Calculated properties

bond-order (force field) run on ZnTe, +1% uniaxial strain along [111] finished: atomic volume = 27.5 Å^3/atom [experiment: unstrained ZnTe (F-43m): volume = 28.22 Å³/atom (diffraction)]
r2SCAN+rVV10 run on PtTe [No. 166] finished: atomic volume = 23.8 Å^3/atom [experiment: volume = 22.65 Å³/atom (diffraction)]
DFT-PBEsol run on Hf2VN3 [P-3m1] (remark: doubtful) finished: atomic volume = 10.5 Å^3/atom
DFT-r2SCAN run on KNiCoSe2 [C222] finished: ρ = 5.02 g/cm3, DOS(EF) = 0.12 per eV per atom